rhombohedral NiTiO3(0001) grown on rhombohedral Sb2Te3(0001)
functional: r2SCAN+rVV10
ideal work of separation: 0.50 J m-2
d_min (film–substrate): 2.88 Å
interface dipole: 0.40 eV

NbTi3N4 in Pm-3m, no. 221, Fe replacing Ti (FeTi), 1 out of 12
functional: MACE-MPA-0 (machine-learned potential)
substitution energy E_sub: 3.75 eV

C14H12O8S4 in P-1, no. 2
functional: r2SCAN+rVV10
effective mass of holes at 7° to the a-axis: 1.2 m₀
hole mass 10° off [01−1]: 6.3 m₀
hole mass 17° off [011]: 11 m₀

AlGaAg2Te4 in I-42m, no. 121
functional: r2SCAN+rVV10
mass per unit volume: 5.66 g/cm3
decomposition energy (negative if stable): 32 meV per atom
crystal binding energy relative to isolated atoms: 3.21 eV atom⁻¹

ZrSn2S4Te2 in P-3m1, no. 164, -0.75% strain applied along the [11-20] axis
functional: r2SCAN+rVV10
V/N: 26.0 Å^3/atom

Al5GaZn in P4/mmm, no. 123
functional: DFT-r2SCAN
EFG Vzz (Zn): -1.83 ×10²¹ V/m²
asymmetry parameter η of the Zn EFG tensor: 0.00
modulus of the zinc nuclear quadrupole coupling e²Qq/h: 5.39 MHz
highest pure quadrupole resonance frequency of zinc: 1.62 MHz
EFG Vzz (Ga): 0.55 ×10²¹ V/m²
asymmetry parameter η of the Ga EFG tensor: 0.00

CuIn3Se5 in P1
functional: DFT-r2SCAN
bulk modulus B: 34 GPa

LaSbTe in Pnma, no. 62, Sb-121 Moessbauer spectrometry
functional: r2SCAN+rVV10
antimony isomer shift referenced to InSb: -1.14 mm/s
Sb quadrupole coupling constant: 20.35 mm/s
EFG Vzz (Sb): -46.4 ×10²¹ V/m²

Ir3Au2 in R-3m
functional: DFT-r2SCAN
calculated band gap Eg: 0.00 eV

K2WSe4 (potassium tetraselenotungstate) in Pnma, no. 62
functional: r2SCAN+rVV10
average Bader volume per K atom: 22.0 Å^3
average Bader volume per W atom: 17.3 Å^3
average Bader volume per Se atom: 38.6 Å^3

YCuTeS in P21/c, F on Te's site, in the growth that favours it most
functional: r2SCAN with HSE06 band edges
energy of formation for net charge +1 with the electron chemical potential at the VBM: 1.75 eV
energy of formation for net charge -1 with the electron chemical potential at the VBM: 3.67 eV

P-31c Ti3O(10-10) on R-3 MgPdF6(01-12)
functional: r2SCAN+rVV10
d_min (film–substrate): 1.87 Å
interface dipole: -4.57 eV

Ru2Y5 in C2/c, no. 15
functional: DFT-r2SCAN
bulk modulus B: 62 GPa

Al8Cu4Er in I4/mmm, no. 139
functional: DFT-r2SCAN
orbital-resolved DOS at EF for Er 5d (eV⁻¹ per Er atom): 0.56
orbital-resolved DOS at EF for Cu 3d (eV⁻¹ per Cu atom): 0.069
orbital-resolved DOS at EF for Al 3p (eV⁻¹ per Al atom): 0.18

Hf5N2 in C2/c, no. 15
functional: DFT-r2SCAN
elastic stiffness constant C11: 296 GPa
elastic stiffness constant C12: 140 GPa
elastic stiffness constant C13: 76.9 GPa
elastic stiffness constant C22: 252 GPa
elastic stiffness constant C23: 147 GPa
elastic stiffness constant C33: 294 GPa

(C6H8N2)(C6Br2F4) in P-1
functional: r2SCAN+rVV10
V/N: 11.5 Å^3/atom
experiment: volume 12.06 Å³/atom (106 K, diffraction)

Sb4Se3 in Pnma, no. 62
functional: r2SCAN+D4
mass per unit volume: 5.12 g/cm3
decomposition energy (negative if stable): 79 meV per atom

CdMgPbO4 in Imma, no. 74
functional: DFT-r2SCAN
enthalpy of formation: -1.65 eV atom⁻¹

ZrTe3 (zirconium tritelluride) in P2_1/m, no. 11, two-dimensional crystal, 2 monolayers
functional: rVV10
remark: doubtful
cleavage energy Ecl: 0.39 J m-2

TmN in Fm-3m
functional: DFT-r2SCAN
distance between the nearest thulium and nitrogen atoms: 2.39 Å

Ti3Mn2Fe in P4/mmm, -1.5% biaxial strain in the (001) plane
functional: PET-OMat-S (machine-learned potential)
lowest zone-centre optic mode frequency (negative when imaginary): 110.1 cm^-1

Cu4AgLi5 in Cmmm, no. 65
functional: PET-MAD-S 1.6 (machine-learned potential)
V/N: 13.7 Å^3/atom

AuPd3La2As4 in P-4m2, no. 115, neutral missing Pd atom (VPd) (5-fold site), 30-atom supercell
functional: DFT-HSE06
density of electronic states g(E) within roughly 0.4 eV on either side of the Fermi level: 0.312 states/eV per atom

TiHf2N4 in C2/m, no. 12
functional: DFT-r2SCAN
enthalpy of formation: -1.76 eV atom⁻¹